Calculated properties

## cubic SiO2 (silicon dioxide) (space group No. 230)
r²SCAN results
theoretical lowest direct bandgap: 6.41 eV
measured: SiO2 (P42/mnm): optical gap = 8.75 eV (single crystal, 290 K, optical absorption threshold)

## Na2Ho2B2TeO10 (space group P21/c)
r²SCAN results
K/G: 2.25
longitudinal sound velocity: 5.62 km s⁻¹
S-wave velocity V_S: 2.97 km s⁻¹
average speed of sound: 3.32 km s⁻¹
θ_Debye: 433 K
minimum lattice thermal conductivity: 1.2 W m-1 K-1

## WO3 (space group P212121)
r²SCAN results
phonon cut-off frequency ν_max: 1072 cm^-1
average phonon frequency: 405 cm^-1
equivalent Debye temperature for the first phonon frequency moment: 776 K
widest phononic band gap: 147 cm^-1
vibrational energy at 0 K: 75.3 meV per atom
isochoric specific heat capacity (298 K): 0.312 kJ/(kg K)
measured: WO3 (phase not stated): Debye temperature = 380 K (1 to 55 K, calorimetric, heat capacity)

## tetragonal OPrSbZn (space group No. 129), (101) facet, slab thickness = 3.7 Å
HSE06 results
largest local spin magnetic moment μ_spin: 1.910 μ_B

## CaCuP4O12 (space group C2/c)
r²SCAN results
C44: 23.9 GPa
C55: 30.3 GPa
C66: 22.1 GPa
C15: 9.8 GPa
C25: -0.8 GPa
C35: 0.3 GPa

## triclinic C10H18MgN12O6 (space group No. 2)
r2SCAN+rVV10 results
K/G: 3.68
longitudinal sound velocity: 4.40 km s⁻¹
S-wave velocity V_S: 1.96 km s⁻¹
average speed of sound: 2.22 km s⁻¹
θ_Debye: 318 K
minimum lattice thermal conductivity: 1.1 W m-1 K-1

## beta-silicon nitride, defect pair of Si-site Ti and Si-site C (TiSi–CSi)
HSE06 results
binding energy of the complex for C_{Si}⁺ + Ti_{Si}⁰ -> (C_{Si}–Ti_{Si})⁺ (energy released on pairing): 0.64 eV
binding energy of the complex for C_{Si}⁰ + Ti_{Si}⁰ -> (C_{Si}–Ti_{Si})⁰ (energy released on pairing): 0.31 eV
binding energy of the complex for C_{Si}⁰ + Ti_{Si}⁻ -> (C_{Si}–Ti_{Si})⁻ (energy released on pairing): 0.56 eV
binding energy of the complex for C_{Si}⁻ + Ti_{Si}⁻ -> (C_{Si}–Ti_{Si})²⁻ (energy released on pairing): 0.70 eV
binding energy of the complex for C_{Si}²⁻ + Ti_{Si}⁻ -> (C_{Si}–Ti_{Si})³⁻ (energy released on pairing): -0.02 eV

## YB2(11-20) [P6/mmm] on top of BaNbO3(100) [Pm-3m]
r2SCAN+rVV10 results
work of separation W_sep: 2.03 J/m^2
smallest cross-interface atomic separation: 2.22 Å
Φ(film) − Φ(substrate): 0.658 eV

## hexagonal LiO2Ta (space group No. 194), Ta-site vacancy (VTa), at the chemical potential limit most favorable to the defect
r2SCAN with HSE06 band edges results
defect formation energy at mid-gap: 1.59 eV

## orthorhombic Ga4MgY (space group No. 71)
r²SCAN results
Bader partial charge averaged over Y sites: 1.52 e
Bader partial charge averaged over Mg sites: 1.53 e
Bader partial charge averaged over Ga sites: -0.76 e

## BaBi2O6 (space group Fddd), holes
r2SCAN + spin-orbit coupling results
peak thermoelectric power factor per relaxation time at room temperature: 6.1 ×10¹⁰ W/(m K² s)
peak thermoelectric power factor per relaxation time at 600 K: 13 ×10¹⁰ W/(m K² s)

## triclinic C13H21NO2 (space group No. 2)
r2SCAN+rVV10 results
electron effective mass along the a axis: 1.3 mₑ
m_e* at 8° from the ab-plane normal: 27 mₑ
effective mass of electrons (16° from the normal to the a–c plane): 37 mₑ